## AlGaO3 in R32, no. 155, substitutional Pm on the Ga site, under the most favorable growth conditions for the defect
r²SCAN with HSE06 band edges results
remark: further charges may be stable
formation energy with the Fermi level at midgap: 2.94 eV

## CoO2Sn in P63/mmc, no. 194
PBEsol results
bulk modulus: 163 GPa

## AlNiTi2 in I4/mmm, no. 139
r2SCAN results
shortest Ni–Al distance: 2.51 Å
shortest Ti–Ni distance: 2.56 Å
nearest-neighbour spacing d(Ti–Ti): 2.80 Å

## BaMg4Mn6O15 in Im-3m, no. 229
r²SCAN+U results
vibrational Helmholtz energy A_vib at 50 K: 68 meV per atom
vibrational Helmholtz energy A_vib at 100 K: 67 meV per atom
vibrational Helmholtz energy A_vib at 200 K: 59 meV per atom
vibrational Helmholtz energy A_vib at 298 K: 45 meV per atom
vibrational Helmholtz energy A_vib at 600 K: -35 meV per atom
vibrational Helmholtz energy A_vib at 1000 K: -196 meV per atom

## alpha-SSn, ε_biax = -2.4% in the (010) plane
MACE-MPA-0 (machine-learned potential) results
volume: 25.3 Å^3/atom
measured: unstrained SSn (Pnma): volume 24.19 Å³/atom (diffraction)

## Co4Ir3Ni in C2/m, no. 12
r2SCAN results
partial DOS of Co 3d states at EF per eV and Co atom: 0.93
partial DOS of Ni 3d states at EF per eV and Ni atom: 0.72
partial DOS of Ir 5d states at EF per eV and Ir atom: 0.65

## Ba2ScTaSe6 in R-3m
r²SCAN+rVV10 results
CIE 1976 lightness: 62
a* (CIELAB colour): 2
CIELAB b*: 11
CIE 1976 a,b chroma: 11

## BiNb3NiO13Pb3 in P1, no. 1, temperature: 300
r2SCAN results
remark: without scattering by spins
lattice contribution to the thermal conductivity at 300 K, maximized over direction (Boltzmann equation, r2SCAN functional): 1.10 W/(m·K)
lattice contribution to the thermal conductivity at 300 K (directional average, single isotope per element, r2SCAN + BTE): 1.05 W/(m·K)
κph,a (300 K, r2SCAN BTE): 1.07 W/(m·K)
lattice contribution to the thermal conductivity along b at 300 K (Boltzmann transport, r2SCAN meta-GGA): 1.02 W/(m·K)
κL,c(300 K) from DFT (r2SCAN) + phonon BTE: 1.03 W/(m·K)

## IrSSb in Pca21, no. 29, holes
r²SCAN with spin–orbit coupling results
remark: The undoped crystal's own electrons and holes change the coefficient by 10 μV/K or more up to 10¹⁸ per cm³ at 900 K, and the second set's often at heavier doping and lower temperature too. Those values hang on the gap, and on giving electrons and holes the same relaxation time. r2SCAN usually makes a gap too narrow. HSE06 gives these bands a gap of 1.79 eV
peak τ-scaled power factor σS²/τ at 300 K: 24 ×10¹⁰ W/(m K² s)
peak τ-scaled power factor σS²/τ at 600 K: 42 ×10¹⁰ W/(m K² s)
peak τ-scaled power factor σS²/τ at 900 K: 50 ×10¹⁰ W/(m K² s)

## Ga8Pt6Zn in R-3, no. 148
r2SCAN results
Drude plasma frequency: 5.25 eV
vF,rms: 8.87 ×10⁵ m/s
electrical resistivity times electron MFP: 16.8 ×10⁻¹⁶ Ω m²
ωp,min: 4.40 eV
plasma frequency along the direction where it is highest: 5.63 eV
resistivity–mean free path product along the best axis: 15.1 ×10⁻¹⁶ Ω m²

## AlGaNP in R3m, no. 160
HSE06 results
elastic tensor component C33: 286.1 GPa
elastic tensor component C44: 58.29 GPa
Hill-averaged Poisson ratio: 0.263
Vickers hardness (empirical model): 10.29 GPa
polycrystalline P-wave velocity: 7.420 km/s
transverse elastic wave velocity in the polycrystal: 4.210 km/s

## CdI2-type HfSe2, uniaxial strain ε = +1.5% along [1-100]
r²SCAN+D3(BJ) results
volume: 25.3 Å^3/atom